[experimental] DyGe2Pt (Immm, 32 atoms per cell, diffraction): unit cell volume = 612.4 Å³, or 19.14 Å³ per atom
[experimental] AlPO4 (P2/c, Z = 6, 300 K, diffraction): unit cell volume = 461.4 Å³, or 12.82 Å³ per atom
[experimental] ZrW2O8 (P213, Z = 4, diffraction): unit cell volume = 767.2 Å³, or 17.44 Å³ per atom
[experimental] Co3S4 (cubic, Fd-3m, 56 atoms per cell): unit cell volume = 830.3 Å³, or 14.83 Å³ per atom